* Nb4VS8 [P6_3/mmc, no. 194]: HSEsol largest single-site spin moment (m_max) 1.710 Bohr magnetons
* Ge2MoCrTe6, sheet, -1% biaxial strain in its plane: DFT (PBEsol) largest single-site spin moment (m_max) 3.197 Bohr magnetons
* Cr2Cl3Br3 [R3, no. 146], sheet, 2 layers: DFT-LDA largest single-site spin moment (m_max) 2.999 Bohr magnetons
* EuCu12Zn [Fm-3c, no. 226]: PBE+U largest single-site spin moment (m_max) 6.710 Bohr magnetons
* RbMgCoF6 [Imma, no. 74]: r2SCAN meta-GGA largest single-site spin moment (m_max) 3.230 Bohr magnetons
* calcite-type FeBO3: DFT (PBEsol) largest single-site spin moment (m_max) 3.676 Bohr magnetons; vs measured: ordered moment = 4.7 μB (for Fe, at 77 K)
* NiO [R-3m], under -3% of biaxial strain in the (0001) plane: revPBE largest single-site spin moment (m_max) 1.337 Bohr magnetons; vs measured: unstrained NiO (rhombohedral, R-3m): ordered moment = 2 μB (for Ni, neutron diffraction)
* Na2Mn3TaO8 [P6_3mc, no. 186]: PBE+U largest single-site spin moment (m_max) 3.930 Bohr magnetons
* AgCrSe2 [R3m, no. 160]: DFT-LDA largest single-site spin moment (m_max) 3.204 Bohr magnetons; vs measured: ordered moment = 2.7 μB (for Cr, neutron diffraction)
* V3Ni5C2 [P4/mbm]: DFT (PBE) largest single-site spin moment (m_max) 0.730 Bohr magnetons
* VNbN2 [P-6m2], (11-20) surface, 7.1 Å film: DFT (PBEsol) (remark: doubtful) largest single-site spin moment (m_max) 0.667 Bohr magnetons
* BaLaMnO4 [Aem2]: r2SCAN meta-GGA largest single-site spin moment (m_max) 3.790 Bohr magnetons